First-principles data

1. GaP, doped with 10^16.75 cm⁻³ Zn, grown at 850 °C with anion share 0.3 and 10^−1 bar of hydrogen, annealed at 550 °C: HSE (33% exact exchange) with charged-cell correction acceptor depth 0.0474 eV
2. orthorhombic BiAuLiNa (space group Pmmn, #59): r2SCAN+rVV10 ΔH_f -0.41 eV/atom
3. TlICl (space group R-3m): r2SCAN+rVV10 total magnetic moment per atom 0.00 μB/atom
4. ordered PbSe0.75S0.25, two-dimensional (2D) nanosheet: DFT (PBE) ionization energy 4.46 eV
5. rhombohedral ordered Al0.5Ga0.5N (space group R-3m, #166): DFT (PBEsol) calculated band gap E_g 2.34 eV
6. CdUO4 (space group Cmmm): r2SCAN+rVV10 elastic shear modulus 45 GPa, tensile modulus 121 GPa
7. TiMnCoSn (space group R-3m): DFT (PBEsol) mean atomic volume 13.4 A^3/atom
8. cristobalite-type boron phosphate (space group I-4, #82), gap: HSE06, wavelength: 589, thickness: 500: DFT (r2SCAN) calculated Kane energy at the minimum direct band gap 0.15 eV
9. monoclinic TiBiCsS4 (space group P2_1, #4): r2SCAN+rVV10 total magnetic moment per atom 0.00 μB/atom
10. orthorhombic Sn2Al2Ra3 (space group Immm, #71): DFT (r2SCAN) ΔH_f -0.52 eV/atom
11. orthorhombic PdSr2O3 (space group Immm, #71): hybrid DFT (HSE06) mean atomic volume 15.0 A^3/atom [experiment: volume = 15.05 Å³/atom (diffraction)]
12. marcasite-type FeP2 (space group Pnnm): r2SCAN+rVV10 total magnetic moment per atom 0.00 μB/atom